| compound | space group | case | method | result | expt. |
|---|---|---|---|---|---|
| orthorhombic Cu2SrGeSe4 | Ama2 | Li atom occupying a Sr lattice site, in the growth that favours it most | r²SCAN with HSE06 band edges | formation energy E_f of the defect with charge 0 for a Fermi level at the top of the valence band 1.30 eV; formation energy E_f of the defect with charge -1 for a Fermi level at the top of the valence band 1.39 eV | - |
| rhombohedral RbDyS2(11-20) on tetragonal SnO(001) | - | - | r²SCAN+rVV10 | work of separation W_sep 0.36 J/m^2; shortest interatomic distance across the interface 3.34 Å; interfacial dipole shift -0.40 eV | - |
| SnSi2As4 | P-42m | - | r2SCAN | tin electric field gradient (V_zz) -2.72 ×10²¹ V/m²; EFG asymmetry parameter η at the Sn site 0.00; silicon electric field gradient (V_zz) 0.33 ×10²¹ V/m²; EFG asymmetry parameter η at the Si site 0.66; arsenic electric field gradient (V_zz) -9.32 ×10²¹ V/m²; EFG asymmetry parameter η at the As site 0.03 | - |
| monoclinic copper zinc germanide Cu5ZnGe | C2/c | - | r2SCAN | average volume per atom 12.6 Å^3/atom | - |
| Hf2Sn | I4/mmm | - | optB88-vdW | formation enthalpy -0.29 eV atom⁻¹ | - |
| cubic barium magnesium platinum oxide Ba2MgPtO6 | Fm-3m | - | r2SCAN | barium electric field gradient (V_zz) 0.00 ×10²¹ V/m²; magnesium electric field gradient (V_zz) 0.00 ×10²¹ V/m²; platinum electric field gradient (V_zz) 0.00 ×10²¹ V/m²; oxygen electric field gradient (V_zz) 11.1 ×10²¹ V/m²; EFG asymmetry parameter η at the O site 0.00; magnitude of the O quadrupole coupling constant 6.85 MHz | - |
| monoclinic C12H7N3OS | Cc | - | r²SCAN+rVV10 | average volume per atom 11.0 Å^3/atom | volume 11.36 Å³/atom (100 K, diffraction) |
| monoclinic BiSb3Te3S3 | Cm | p-type conduction | HSE06 + SOC | thermopower S with 1e+18 carriers/cm³ at room temperature 246 uV/K; thermopower S with 1e+19 carriers/cm³ at room temperature 104 uV/K; thermopower S with 1e+20 carriers/cm³ at room temperature 56 uV/K | - |